Simulation summary

According to r2SCAN+rVV10, Ra₂CaCl₆ (Immm, no. 71) has a calculated energy band gap of 5.48 eV.
According to DFT-r2SCAN, Sn₃SSeTe (P3m1, no. 156) (remark: doubtful: the gap is so narrow that the bands may be inverted) has a harmonic average of the effective mass of holes over crystal directions of 0.255 mₑ.
At the r2SCAN+U level, Mg₂FeOsO₆ (R3, no. 146) shows a ρ_calc of 6.19 g/cm^3.
According to r2SCAN+rVV10, Cd(OH)₂ (P3̄m1, no. 164) has an effective hole mass mh* along the direction of largest mass of 1.93 mₑ, a splitting between the top two valence bands at the VBM of 2.33 eV, a minimum CB to CB+1 separation ΔE_min around the CBM of 4.42 eV, a minimum energy spacing between the highest and second-highest valence bands near the band edge of 0.00 eV and a mean in-plane effective mass of holes mh* of 1.01 mₑ.
At the r2SCAN+U level, Hg4CoI10 (I-4) shows a ρ_calc of 3.78 g/cm^3 and an E_hull (compound itself excluded from the hull) of 19 meV/atom.
According to DFT-r2SCAN, ThCoH₄ (P2₁/m, no. 11) has a formation energy of -0.43 eV atom⁻¹.
At the RPBE level, zinc-blende Sn₀.₅Ge₀.₅(110) surface (6.6 Å film, hydrogen-capped) shows a conduction band minimum below the vacuum level of 3.49 eV.
At the DFT-PBEsol level, a neutral Sn vacancy defect (site 2 of 2) in ordered Sn₀.₇₅Ge₀.₂₅O₂ (Immm, no. 71) (24-atom cell) shows an average outward displacement of the defect's nearest neighbors of 0.078 angstrom and a maximum change in position of a host atom of 0.172 angstrom.
At the DFT-r2SCAN level, KAu2 (P6/mmm) shows a bulk resistivity at room temperature of 12.3 μΩ cm.
Experimentally, Cu2As2O7 (C2/c) has a volume of 12.40 Å³/atom (293 K, diffraction). According to DFT-r2SCAN, Cu₂As₂O₇ (C2/m, no. 12) has a volume of 13.8 Å^3/atom.
According to DFT-PBE, Ta₃Fe₂Si₃ (P6₃/mcm, no. 193) has a magnetization M of 0.00 Bohr magnetons per atom.
When LuPO4 (I41/amd) is measured, the band gap is 8.27 eV (approximate). According to DFT-HSE06, LuPO4 (I41/a) has a calculated min. direct gap of 7.91 eV.
According to DFT-r2SCAN, L12 LaPb3 (Pm-3m) has a density-of-states ratio g(EF)/⟨g(E)⟩ (average taken on the fuller side) of 1.07 and an avg. density of states g(E) (fuller side) of 0.69 per eV per atom.
According to r2SCAN+rVV10, ordered W₀.₅Mo₀.₅O₃ (Pc, no. 7) has a volume of 12.9 Å^3/atom.
When unstrained BeO (P63mc) is measured, the band gap is 10.59 eV (ground-state structure, not zinc-blende; at Γ). At the GW (G0W0 from PBEsol) level, wurtzite BeO (-1.5% biaxial strain in the (0001) plane) shows a calculated minimum direct band gap of 10.64 eV.
According to DFT-r2SCAN, RbHTeO₃ (Pc, no. 7) has a ρ_calc of 3.84 g/cm^3, an E_hull (compound itself excluded from the hull) of 51 meV/atom and a cohesive energy of 3.62 eV atom⁻¹.
At the DFT-r2SCAN level, a neutral C vacancy defect (next to 2 Nb and 4 Ta) in TaNb₂C₃ (I4/mmm, no. 139) (30-atom cell) shows a density of states within about 0.4 eV of the Fermi energy of 0.361 states/eV per atom.
At the DFT-PBEsol level, ordered Cs₀.₅K₀.₅Br (P4/mmm, no. 123) shows a Voigt–Reuss–Hill shear modulus of 6.48 GPa, an E_Hill of 16.77 GPa, a maximum zone-centre vibrational frequency of the computational cell of 102.3 cm⁻¹, a ΔH_mix relative to KBr (Fm3̄m) and CsBr (Fm3̄m) of 32.33 meV/atom, a polycrystalline Poisson's ratio ν (Hill average) of 0.295 and a polycrystalline P-wave velocity of 2.603 km s⁻¹.
At the optB88-vdW level, rhombohedral double perovskite Ba₂BiTaO₆ shows an effective mass of electrons of 0.47 mₑ.
At the PET-OMAD-S (machine-learned potential) level, L12 CuPt₃ (Pm3̄m, no. 221) shows a Voigt–Reuss–Hill shear modulus of 74.08 GPa, an E_Hill of 201.2 GPa, a maximum zone-centre vibrational frequency of the computational cell of 204.5 cm⁻¹, a ΔH_mix from the Fm3̄m end members Pt and Cu of -107.9 meV/atom, a polycrystalline Poisson's ratio ν (Hill average) of 0.358 and a polycrystalline P-wave velocity of 4.194 km s⁻¹.
According to DFT-r2SCAN, Rb₂Mn₂CrS₄ (Ibam, no. 72) has a maximum local magnetic moment of 3.91 μ_B, a net magnetization of 0.00 T and an energy by which FM order is favored over the best competing order of -312 meV per magnetic atom.
According to r2SCAN+rVV10, K₂Ga₂Sb₂O₇ (P3̄m1, no. 164) has a ρ_calc of 4.14 g/cm^3, an E_hull (compound itself excluded from the hull) of -11 meV/atom and a cohesive energy of 4.45 eV atom⁻¹.
At the r2SCAN+D4 level, AgBiS2 (P-31m) shows a magnetization M of 0.00 Bohr magnetons per atom.
When ZnS (P63mc) is measured, the band gap is 3.91 eV (2H, 2 K, gap at Gamma). At the GW (G0W0 from PBEsol) level, wurtzite ZnS shows a calculated energy band gap of 3.41 eV.